NpPd2Al3 (space group P6/mmm)
functional: DFT-PBE
maximum local magnetic moment: 3.61 Bohr magnetons
magnetisation μ0M: 0.00 T
absolute DOS spin polarization at EF: 0.0 %
magnetic energy difference ΔE = E_other − EFM (lowest-energy other order): -30 meV per magnetic atom

ScMoO3 (space group R-3)
functional: DFT-r2SCAN
maximum local magnetic moment: 1.49 Bohr magnetons
magnetisation μ0M: 0.00 T
magnetic energy difference ΔE = E_other − EFM (lowest-energy other order): -444 meV per magnetic atom

Ni3O4 (space group C2/m)
functional: r²SCAN+U
maximum local magnetic moment: 1.68 Bohr magnetons
magnetisation μ0M: 0.00 T
absolute DOS spin polarization at EF: 100 %
magnetic energy difference ΔE = E_other − EFM (lowest-energy other order): -48 meV per magnetic atom

LiNb2O5 (space group Cc)
functional: DFT-r2SCAN
remark: the magnetic order is undecided
maximum local magnetic moment: 0.27 Bohr magnetons
magnetisation μ0M: 0.13 T
absolute DOS spin polarization at EF: 100 %
magnetic energy difference ΔE = E_other − EFM (lowest-energy other order): 1.2 meV per magnetic atom

Co3N (space group P6322)
functional: DFT-r2SCAN
maximum local magnetic moment: 1.35 Bohr magnetons
magnetisation μ0M: 0.00 T
absolute DOS spin polarization at EF: 0.0 %
magnetic energy difference ΔE = E_other − EFM (lowest-energy other order): -21 meV per magnetic atom

FePdF6 (space group P2/c)
functional: DFT-r2SCAN
maximum local magnetic moment: 3.88 Bohr magnetons
magnetisation μ0M: 0.00 T
magnetic energy difference ΔE = E_other − EFM (lowest-energy other order): -29.2 meV per magnetic atom

FeI2 (space group Ibam)
functional: r²SCAN+rVV10
maximum local magnetic moment: 3.42 Bohr magnetons
magnetisation μ0M: 0.00 T
magnetic energy difference ΔE = E_other − EFM (lowest-energy other order): -9.9 meV per magnetic atom
experiment: FeI2 (P-3m1): ordered moment 3.7 μB (for Fe)

MnSiF6 (space group P63/m)
functional: r²SCAN+U
maximum local magnetic moment: 4.31 Bohr magnetons
magnetisation μ0M: 0.00 T
magnetic energy difference ΔE = E_other − EFM (lowest-energy other order): -1 meV per magnetic atom

Li3RhPd (space group R-3m)
functional: DFT-r2SCAN
maximum local magnetic moment: 0.80 Bohr magnetons
magnetisation μ0M: 0.00 T
absolute DOS spin polarization at EF: 0.0 %
magnetic energy difference ΔE = E_other − EFM (lowest-energy other order): -8 meV per magnetic atom

GdPt2Pb (space group P63/mmc)
functional: DFT-r2SCAN
remark: the magnetic order is undecided
maximum local magnetic moment: 7.07 Bohr magnetons
magnetisation μ0M: 0.98 T
absolute DOS spin polarization at EF: 5 %
magnetic energy difference ΔE = E_other − EFM (lowest-energy other order): 1 meV per magnetic atom

CoF3 (space group Fd-3m)
functional: r²SCAN+rVV10
maximum local magnetic moment: 3.04 Bohr magnetons
magnetisation μ0M: 0.18 T
magnetic energy difference ΔE = E_other − EFM (lowest-energy other order): -124 meV per magnetic atom
experiment: CoF3 (R-3c): ordered moment 4.4 μB (for Co, 4.2 K)

Li2CoGeO4 (space group Pmn21)
functional: r²SCAN+U
maximum local magnetic moment: 2.51 Bohr magnetons
magnetisation μ0M: 0.00 T
magnetic energy difference ΔE = E_other − EFM (lowest-energy other order): -4 meV per magnetic atom

Li2Mg5Ni3O10 (space group P-1)
functional: DFT-r2SCAN
remark: the magnetic order is undecided
maximum local magnetic moment: 1.63 Bohr magnetons
magnetic energy difference ΔE = E_other − EFM (lowest-energy other order): -1 meV per magnetic atom

BiMnRuO6 (space group P312)
functional: DFT-r2SCAN
maximum local magnetic moment: 2.44 Bohr magnetons
magnetisation μ0M: 0.00 T
magnetic energy difference ΔE = E_other − EFM (lowest-energy other order): -93.5 meV per magnetic atom

Mn2TiO4 (space group R3m)
functional: r²SCAN+U
maximum local magnetic moment: 4.07 Bohr magnetons
magnetisation μ0M: 0.00 T
magnetic energy difference ΔE = E_other − EFM (lowest-energy other order): -49 meV per magnetic atom
experiment: Mn2TiO4 (inverse spinel, Fd-3m): saturation moment per atom 0.071 μB (0 K); Mn2TiO4 (α, P4122): ordered moment 4.9 μB (for Mn, Mn I site, neutron diffraction)

Mn2Ni4AlSi (space group P4/mmm)
functional: DFT-r2SCAN
maximum local magnetic moment: 3.62 Bohr magnetons
magnetisation μ0M: 1.16 T
absolute DOS spin polarization at EF: 1 %
magnetic energy difference ΔE = E_other − EFM (lowest-energy other order): 57.1 meV per magnetic atom

LiMnSnS4 (space group Imma)
functional: DFT-PBE
maximum local magnetic moment: 2.12 Bohr magnetons
magnetisation μ0M: 0.17 T
absolute DOS spin polarization at EF: 81 %
magnetic energy difference ΔE = E_other − EFM (lowest-energy other order): 49 meV per magnetic atom

EuCO3 (space group Pmmn)
functional: r²SCAN+rVV10
maximum local magnetic moment: 6.79 Bohr magnetons
magnetisation μ0M: 1.45 T
magnetic energy difference ΔE = E_other − EFM (lowest-energy other order): 2 meV per magnetic atom

KCrV3O5 (space group Pm)
functional: r²SCAN+U
remark: the magnetic order is undecided
maximum local magnetic moment: 2.46 Bohr magnetons
magnetisation μ0M: 0.00 T

Cr2O3F (space group Pc)
functional: r²SCAN+U
maximum local magnetic moment: 2.25 Bohr magnetons
magnetisation μ0M: 0.99 T
magnetic energy difference ΔE = E_other − EFM (lowest-energy other order): 38 meV per magnetic atom

PaCo2Si2 (space group I4/mmm)
functional: DFT-r2SCAN
maximum local magnetic moment: 0.92 Bohr magnetons
magnetisation μ0M: 0.19 T
absolute DOS spin polarization at EF: 21 %
magnetic energy difference ΔE = E_other − EFM (lowest-energy other order): 27 meV per magnetic atom

Mn2VF6 (space group P-31m)
functional: DFT-r2SCAN
maximum local magnetic moment: 4.23 Bohr magnetons
magnetisation μ0M: 0.73 T
magnetic energy difference ΔE = E_other − EFM (lowest-energy other order): -17.5 meV per magnetic atom

LiMn2AsO6 (space group P1)
functional: r²SCAN+U
maximum local magnetic moment: 4.08 Bohr magnetons
magnetic energy difference ΔE = E_other − EFM (lowest-energy other order): -16 meV per magnetic atom

Mg3Mn2VO6 (space group C2)
functional: r²SCAN+U
maximum local magnetic moment: 4.20 Bohr magnetons
magnetisation μ0M: 0.68 T
magnetic energy difference ΔE = E_other − EFM (lowest-energy other order): -110 meV per magnetic atom